r²SCAN+rVV10 with HSE06 band edges gives Os (0001) on Sr2TiO4 (001) (remark: the interface didn't stay intact) an Ec − EF at the interface of 1.60 eV.
PBEsol predicts that Ag (space group Fm-3m) (+0.8% uniaxial strain along [111]) has an atomic volume of 16.7 A^3/atom. Experiment gives unstrained Ag (Fm-3m) a volume of 16.87 Å³/atom (diffraction).